Calculations on monoclinic PdRhHf2 in #12 with r2SCAN meta-GGA yield a calculated band gap of 0.00 eV.
Calculations on rhombohedral SnInRhBa in #160 with HSE06 hybrid DFT yield a calculated band gap of 0.00 eV.
With GGA-PBEsol, we obtain for HgPb3Se4 in P-43m a calculated band gap of 0.00 eV.
Calculations on beta-PbO in Pbcm (at 3 GPa) with v2-sregTM yield a calculated band gap of 1.98 eV. When PbO (orthorhombic, Pbcm) at ambient pressure is measured, the band gap is 2.7 eV (indirect).
With HSE06 hybrid DFT, we obtain for Li4RhAgSn2 in P-4m2 a calculated band gap of 0.00 eV.
Calculations on trigonal Re2CoO8 in #164 with HSE06 hybrid DFT yield a calculated band gap of 3.82 eV.
With LC-ωPBE, we obtain for Ruddlesden-Popper strontium orthotitanate (single point on the r2SCAN geometry) a calculated band gap of 8.85 eV. Measurements on Sr2TiO4 (I4/mmm) find an optical gap of 3.46 eV (from a Tauc plot for an indirect gap, at an unstated temperature, by diffuse reflectance, on a powder).
With r2SCAN+rVV10, we obtain for cubic SnOsRuZr in #216 a calculated band gap of 0.29 eV.
Calculations on monoclinic KCs2Sb2 in #15 with HSE06 hybrid DFT yield a calculated band gap of 0.31 eV.
With r2SCAN+U, we obtain for orthorhombic V4ZnMgO10 in #38 a calculated band gap of 1.96 eV.
Calculations on Mg3Pd2In in P4/mmm with r2SCAN meta-GGA yield a calculated band gap of 0.00 eV.
Calculations on ErBiW2O9 in Pnma with r2SCAN meta-GGA (remark: 4f levels left out) yield a calculated band gap of 3.27 eV.